Er2Ni12As7 (P-6, No. 174); r2SCAN; shear modulus 52.8 GPa; E 143 GPa; transverse contraction ratio 0.35; volumetric mass density 9.20 g/cc; bulk modulus −V(∂P/∂V) 162 GPa; universal anisotropy 0.06
HfTe4 (P4/mcc, No. 124); r2SCAN+rVV10; shear modulus 25.2 GPa; E 60.1 GPa; transverse contraction ratio 0.19; volumetric mass density 7.31 g/cc; bulk modulus −V(∂P/∂V) 32.2 GPa; universal anisotropy 0.73
Rb2Li14Pb3O14 (Immm, No. 71); r2SCAN; shear modulus 45.6 GPa; E 115 GPa; transverse contraction ratio 0.26; volumetric mass density 4.98 g/cc; bulk modulus −V(∂P/∂V) 79.0 GPa; universal anisotropy 0.15
trirutile MgTa2O6; r2SCAN; shear modulus 102 GPa; E 259 GPa; transverse contraction ratio 0.28; volumetric mass density 7.81 g/cc; bulk modulus −V(∂P/∂V) 193 GPa; universal anisotropy 1.2 [measured: bulk modulus 205.8 GPa (powder, high-pressure synchrotron X-ray diffraction)]
Sc3AgAl3Sn2 (P-62m, No. 189); r2SCAN; shear modulus 41.7 GPa; E 108 GPa; transverse contraction ratio 0.29; volumetric mass density 5.15 g/cc; bulk modulus −V(∂P/∂V) 84.9 GPa; universal anisotropy 0.28
SrIn2SnO6 (R-3, No. 148); r2SCAN; shear modulus 50.5 GPa; E 129 GPa; transverse contraction ratio 0.28; volumetric mass density 5.67 g/cc; bulk modulus −V(∂P/∂V) 88.8 GPa; universal anisotropy 1.4
RbTi3NbO9 (Pmn21, No. 31); r2SCAN; shear modulus 56 GPa; E 149 GPa
NaCo(SO4)F·2H2O (P21/m, No. 11); r2SCAN+U; shear modulus 21.6 GPa; E 56.2 GPa; transverse contraction ratio 0.30; volumetric mass density 2.84 g/cc; bulk modulus −V(∂P/∂V) 44.6 GPa; universal anisotropy 0.92
ZnCo3Sb4O14 (P63, No. 173); r2SCAN+U; shear modulus 37 GPa; E 100 GPa
InMo(BO3)2 (R-3, No. 148); r2SCAN+U; shear modulus 80 GPa; E 210 GPa
CaPb3Se4 (Cmmm); r2SCAN+rVV10; shear modulus 30 GPa; E 77 GPa
In3AsSe3 (Pmn21, No. 31); r2SCAN+rVV10; shear modulus 15.3 GPa; E 39.6 GPa; transverse contraction ratio 0.29; volumetric mass density 5.34 g/cc; bulk modulus −V(∂P/∂V) 31.6 GPa; universal anisotropy 2.2
Mn5Si2 (P41212, No. 92); r2SCAN; shear modulus 77.1 GPa; E 181 GPa; transverse contraction ratio 0.18; volumetric mass density 6.14 g/cc; bulk modulus −V(∂P/∂V) 93.4 GPa; universal anisotropy 0.08 [measured: density 6.353 g/cm³ (low-temperature, Mn5Si2 type)]
Mg7NbO6(O2)5 (R3, No. 146); r2SCAN; shear modulus 76 GPa; E 192 GPa
Sr3Mg2Cu4 (C2/m, No. 12); r2SCAN; shear modulus 14.9 GPa; E 39.5 GPa; transverse contraction ratio 0.32; volumetric mass density 4.21 g/cc; bulk modulus −V(∂P/∂V) 36.5 GPa; universal anisotropy 0.97
MnNi3Al4 (P4/mmm, No. 123); r2SCAN; shear modulus 80.0 GPa; E 201 GPa; transverse contraction ratio 0.26; volumetric mass density 5.75 g/cc; bulk modulus −V(∂P/∂V) 138 GPa; universal anisotropy 2.0
Y3AlN (Pm-3m); r2SCAN; shear modulus 71.9 GPa; E 172 GPa; transverse contraction ratio 0.19; volumetric mass density 4.71 g/cc; bulk modulus −V(∂P/∂V) 93.3 GPa; universal anisotropy 0.00
C20H14O10Zn (P-1, No. 2); r2SCAN+rVV10; shear modulus 10.4 GPa; E 27.0 GPa; transverse contraction ratio 0.30; volumetric mass density 1.93 g/cc; bulk modulus −V(∂P/∂V) 19.4 GPa; universal anisotropy 5.4
Ti3SnO (Pm-3m, No. 221); r2SCAN; shear modulus 75.6 GPa; E 191 GPa; transverse contraction ratio 0.27; volumetric mass density 6.21 g/cc; bulk modulus −V(∂P/∂V) 136 GPa; universal anisotropy 0.00
RhGe2Te2Se2 (C2/m, No. 12); r2SCAN+rVV10; shear modulus 24.2 GPa; E 61.8 GPa; transverse contraction ratio 0.28; volumetric mass density 6.52 g/cc; bulk modulus −V(∂P/∂V) 40.0 GPa; universal anisotropy 1.6
SrPdAu2 (R-3m, No. 166); r2SCAN; shear modulus 33.7 GPa; E 90.5 GPa; transverse contraction ratio 0.34; volumetric mass density 11.6 g/cc; bulk modulus −V(∂P/∂V) 96.6 GPa; universal anisotropy 0.18
TiPd5Al (P4/mmm, No. 123); r2SCAN; shear modulus 72.2 GPa; E 190 GPa; transverse contraction ratio 0.31; volumetric mass density 9.41 g/cc; bulk modulus −V(∂P/∂V) 169 GPa; universal anisotropy 0.39
La7IrPt4 (Cm); r2SCAN; shear modulus 16.2 GPa; E 44.4 GPa; transverse contraction ratio 0.37; volumetric mass density 9.13 g/cc; bulk modulus −V(∂P/∂V) 57.0 GPa; universal anisotropy 1.8
MgZr2H6 (P-3m1); r2SCAN; shear modulus 52 GPa; E 134 GPa